r²SCAN predicts that Ga2Sr3Ge4 in C2/m, No. 12 has an average net Bader charge per Sr atom of 1.35 e, an average net Bader charge per Ga atom of 0.02 e and an average net Bader charge per Ge atom of -1.03 e.
HSE predicts that Ag3Ni2PtO6(010) in C2/m, No. 12 (d_slab = 13.5 Å) has an electron work function of 5.90 eV.
r²SCAN gives Sr replacing Ba in ZnPtBa in P6_3/mmc, No. 194 (substituted fraction x = 1/8) (remark: doubtful) a D(E) averaged from about 0.4 eV below to about 0.4 eV above EF of 0.375 states/eV per atom.
r²SCAN predicts that O-for-P substitution at the TiN/InP interface, TiN(001) ∥ InP(001) (1.43×10¹⁴ atoms/cm²) (remark: a nearly equal site gives another shift; a lone dopant may differ; an idealized interface; this method failed its lab check on Si and Ge) has an E_rel (P site, InP interior, main interface site = 0) of 1.37 eV, a relative energy ΔE (substituting for P in InP atomic layer 7, main interface site = 0) of 1.25 eV, an E_rel (replacing P, InP atomic layer 3, ref. main interface site) of 0.65 eV and an energy on the P site in the first atomic layer of InP relative to the main interface site of 0.00 eV.
r²SCAN predicts that AuCu3-type Pb3La has a superconducting gap Δ of 0.60 meV, a relative spread of the superconducting gap of 16 %, a London magnetic penetration depth of 41 nm, a superconducting coherence length of 160 nm, an electronic heat capacity coefficient renormalised by electron-phonon coupling of 12 mJ/(K² mol of formula units) and a density of states at the Fermi level for both spins of 0.68 per eV per atom.
r²SCAN gives PtBa4As in I4/mcm, No. 140 a volume magnetization μ0M of 0.022 T and a Fermi-level spin polarization of 32 %.
r²SCAN predicts that AlZn5Sr2 in Cmcm, No. 63 has a zinc 3d occupation number per atom of 10, a zinc 3d band centre (filled states only, Fermi level at zero) of -7.34 eV, an aluminum 3p occupation number per atom of 3.3 and an aluminum 3p band centre (filled states only, Fermi level at zero) of -1.59 eV.
r²SCAN0 gives lithium metagermanate (Li2GeO3) in Cc, No. 9 a calculated energy band gap of 6.47 eV. Experimentally, Li2GeO3 (Cmc21) has an optical gap of 6.0 eV.
r²SCAN+U shifted to the HSE06 gap predicts that VScO3 in R-3, No. 148 has a long-wavelength limit of the optical refractive index n∞ of 2.14, a clamped-ion dielectric permittivity ε(∞) of 4.56, an index of refraction n for 589 nm light of 2.23, a Δn (long-wavelength limit) of 0.102, a double refraction for 589 nm light of 0.144 and an Abbe's number of 11.
r²SCAN predicts that CaTe2O5 in P2_1/c, No. 14 has an elastic stiffness constant C11 of 80.2 GPa, an elastic stiffness constant C12 of 5.8 GPa, an elastic stiffness constant C13 of 31.1 GPa, an elastic stiffness constant C22 of 58.7 GPa, an elastic stiffness constant C23 of 11.7 GPa and an elastic stiffness constant C33 of 65.0 GPa.
GGA-PBEsol gives NiAg in P4/mmm, No. 123 a longitudinal sound velocity vl (polycrystalline) of 4.741 km/s, an isotropic aggregate VS of 2.283 km/s and a Debye temperature from elastic wave velocities of 321.3 K.
r²SCAN+U gives NiBaO2(110) in Cmcm, No. 63 (Ba termination above O) an out-of-plane displacement of outer barium atoms (positive away from the slab centre) of -0.19 Å.
r²SCAN+rVV10 predicts that BeCdTe2 in Pna2_1, No. 33 (at a temperature of 300 K) has a frequency below which phonons contribute 50% of κL in 100 nm grains of 41 1/cm and a frequency below which phonons contribute 90% of κL in 100 nm grains of 119 1/cm.
r²SCAN predicts that GaPd6Sr2Si in C2/m, No. 12 has a plasma energy ħω_p of 3.40 eV, a √⟨v_F²⟩ of 5.32 ×10⁵ m/s, a figure of merit ρ0λ of 24.9 ×10⁻¹⁶ Ω m², a smallest principal plasma frequency of 3.11 eV, a maximum plasma frequency of 3.85 eV and a ρ × λ (best axis) of 19.9 ×10⁻¹⁶ Ω m².
PBEsol+D3(BJ) gives a neutral Sr interstitial in SrAg2Te2 in P-3m1 (45-atom cell, from the pure elements) (remark: doubtful: it includes the strain energy of another functional's geometry) a formation energy of -0.61 eV.
r²SCAN+rVV10 gives Pb3Na2Cl8 in C2/m, No. 12 an electron m* (∥ b) of 0.45 m_0, a me* at 5° from c of 0.57 m_0 and an effective mass of electrons at an angle of 5° to the normal of the (100) plane of 1.9 m_0.
PET-OMat-S (machine-learned potential) gives MgHgSn2As3P in P1 a lowest ω_opt(Γ) (< 0 if imaginary) of 38.25 1/cm.
r²SCAN+rVV10 gives Fd-3m Si(110) on Fm-3m K2Pt(110), fit 2 an interfacial work of separation of 1.72 J/m2, a minimum interfacial distance of 2.36 Å and an interfacial dipole of 3.17 eV.
r²SCAN+rVV10 gives PtBa2 in P-3m1, No. 164 an interband part of Im ε(ω) at a photon energy of 3 eV of 3.1 and an interband part of Im ε(ω) at a photon energy of 5 eV of 3.9.
r²SCAN gives ordered Ba1.5Sr0.5MgSi2O7 in Cm, No. 8 (remark: signs depend on the cell's orientation) a second-order NLO tensor element d12 of 0.20 pm/V, a second-order NLO tensor element d11 of -0.16 pm/V, a second-order NLO tensor element d32 of -0.14 pm/V, a second-order NLO tensor element d31 of 0.11 pm/V, a second-order NLO tensor element d13 of 0.10 pm/V and a second-order NLO tensor element d33 of 0.00 pm/V.
GW (G₀W₀@r²SCAN) predicts that Ge3Si3N8 in R3 (-3% uniaxial strain along [0001]) has a calculated energy band gap of 5.08 eV.
r²SCAN with HSE06 band edges gives CuTe on ZnO(000-1) (remark: this method failed its lab check) an n-type SBH of 0.73 eV and a p-type SBH of 1.77 eV.
r²SCAN gives GaLaOS2 in Pca2_1, No. 29 a gallium 4p occupation number per atom of 1.3, a gallium 4p band centre (filled states only, valence band top at zero) of -4.15 eV, an oxygen 2p occupation number per atom of 4.7, an oxygen 2p band centre (filled states only, valence band top at zero) of -1.86 eV, a sulfur 3p occupation number per atom of 4.6 and a sulfur 3p band centre (filled states only, valence band top at zero) of -2.19 eV.
r²SCAN+rVV10 gives gallium selenide (0001) (P6_3/mmc) with a cubic lead titanate (100) overlayer an interfacial work of separation of 0.33 J/m2, a minimum interfacial distance of 3.15 Å and an interfacial dipole of 0.12 eV.